Simulation summary

PBEsol predicts that triclinic Al2GaIn2BAs6 (space group #1) (P1 ordered phase, 60% dissimilar pairs) has a cell volume per atom of 22.7 Å³/atom. When Mg2Na3P5O16 (P2/c) is measured, the volume is 12.68 Å³/atom (diffraction). r2SCAN gives monoclinic Mg2Na3P5O16 (space group #13) a cell volume per atom of 12.7 Å³/atom. r2SCAN gives cubic Tc3TiO12 (space group #229) a cell volume per atom of 13.2 Å³/atom. HSE06 gives SrZnGa3 (space group Fmm2) a cell volume per atom of 21.0 Å³/atom. r2SCAN+rVV10 predicts that monoclinic ZnNaKCl4 (space group #11) has a cell volume per atom of 25.5 Å³/atom. r2SCAN+rVV10 predicts that trigonal Tl3Si26 (space group #164) has a cell volume per atom of 21.2 Å³/atom. r2SCAN gives Cs3Au3Bi2 (space group P21/m) a cell volume per atom of 41.9 Å³/atom. r2SCAN+rVV10 predicts that orthorhombic Bi3GaBa3 (space group #64) has a cell volume per atom of 40.1 Å³/atom. Stillinger-Weber (force field) gives Hg5Se4Te (space group R3m) a cell volume per atom of 29.2 Å³/atom. r2SCAN+U gives triclinic PbCu4As3O12 (space group #2) a cell volume per atom of 12.5 Å³/atom. WC gives trigonal InCdWF6 (space group #149) (remark: doubtful: the cells may be in different spin or electronic states, so their differences needn't come from the stated change) a cell volume per atom of 20.8 Å³/atom. r2SCAN+D4 predicts that rhombohedral Ge3As2Te6 (space group #166) has a cell volume per atom of 27.2 Å³/atom. r2SCAN gives tetragonal Sn4AuPd3Ca2 (space group #115) a cell volume per atom of 22.7 Å³/atom. r2SCAN predicts that Cu2GaAsSe4 (space group I-42m) has a cell volume per atom of 23.1 Å³/atom. Measurements on unstrained BP (F-43m) find a volume of 11.68 Å³/atom (diffraction). r2SCAN predicts that zinc-blende BP (biaxial ε∥ = -2.4%, (111) plane) has a cell volume per atom of 11.1 Å³/atom. HSE06 gives tetragonal HgMgTe2 (space group #122) (3 GPa) a cell volume per atom of 32.3 Å³/atom. HSE06 predicts that cubic Ti2Bi2O7 (space group #227) has a cell volume per atom of 12.4 Å³/atom. Experimentally, Sc (Fm-3m) has a volume of 23.41 Å³/atom (diffraction). r2SCAN predicts that Sc (space group Fm-3m) has a cell volume per atom of 25.5 Å³/atom. PET-OMat-S (machine-learned potential) gives trigonal Pb13Sn2Si (space group #156) a cell volume per atom of 41.0 Å³/atom. r2SCAN+rVV10 predicts that monoclinic ZrVS2Se2 (space group #12) has a cell volume per atom of 21.6 Å³/atom. r2SCAN gives tetragonal FeSb2O6 (space group #136) a cell volume per atom of 11.5 Å³/atom. MACE-MPA-0 (machine-learned potential) predicts that Lu2Rh3Ge (space group R-3m) has a cell volume per atom of 17.4 Å³/atom. r2SCAN+U predicts that Na2V(CO3)(PO4) (space group P21) has a cell volume per atom of 12.3 Å³/atom. r2SCAN+rVV10 predicts that tetragonal GaNi6Ti (space group #123) has a cell volume per atom of 11.1 Å³/atom. r2SCAN gives tetragonal GaCo4Fe2Si (space group #123) a cell volume per atom of 11.2 Å³/atom. vdW-DF predicts that hexagonal In2CuS4 (space group #186) has a cell volume per atom of 24.6 Å³/atom. N12 predicts that hexagonal Pb2CGe (space group #186) has a cell volume per atom of 25.0 Å³/atom. PBEsol predicts that monoclinic Ni8Pt2Co (space group #12) has a cell volume per atom of 11.3 Å³/atom. In the lab, CuBaN (C2/c) shows a volume of 20.67 Å³/atom (diffraction). r2SCAN gives tetragonal CuBaN (space group #131) a cell volume per atom of 19.5 Å³/atom. PBEsol gives monoclinic Bi2SbS2 (space group #12) a cell volume per atom of 26.7 Å³/atom. r2SCAN+D3(BJ)-ATM predicts that tetragonal Nb3Ta5 (space group #123) has a cell volume per atom of 17.9 Å³/atom. HISS gives orthorhombic IrMoGe (space group #74) a cell volume per atom of 14.5 Å³/atom.